Computed values

[v2-sregTM] L12-ordered CrPt3: average DOS within approximately ±0.2 eV of the Fermi level = 1.189 states/eV per atom, spin polarization ratio near the Fermi energy = 51.83 %, largest local spin magnetic moment μ_spin = 2.824 μ_B; vs experimental value: ordered moment = 2.88 μB (for Cr, polarized neutron diffraction)